Computed values

[r2SCAN+U+rVV10] C₁₂H₂₀CoN₂O₁₂ (P1̄, No. 2): formation energy per atom = -0.62 eV/atom
[DFT-PBEsol] TaWTi2C4 (Pmm2): formation energy per atom = -0.18 eV/atom
[SevenNet-l3i5 (machine-learned potential)] elpasolite Rb₂NaCuF₆: formation energy per atom = -2.35 eV/atom
[HSE06+D3] Ti₈OsCu₂Te (Cmcm, No. 63): formation energy per atom = -0.34 eV/atom
[DFT-r2SCAN] MgGa2Al (Pnma): formation energy per atom = -0.06 eV/atom
[DFT-HSE06] HfTiNbC3 (I4mm): formation energy per atom = -0.91 eV/atom
[DFT-r2SCAN] W₂Ni₂AgAu (Imma, No. 74): formation energy per atom = 0.09 eV/atom
[DFT-HSE06] Rb₄B₆Sb₁₁ (F23, No. 196): formation energy per atom = -0.20 eV/atom
[DFT-r2SCAN] UIr₂ (Fd3̄m, No. 227): formation energy per atom = -0.68 eV/atom
[MACE-MPA-0 (machine-learned potential)] Mg6RhIn2 (P-62m): formation energy per atom = -0.24 eV/atom
[HSE06+D3] bismuth selenide iodide (Pnma, No. 62): formation energy per atom = -0.47 eV/atom; vs measured: formation enthalpy = -102.7 kJ/mol (powder, 298 K, EMF of concentration cells)
[DFT-r2SCAN] TiPdGe (Pnma, No. 62): formation energy per atom = -0.74 eV/atom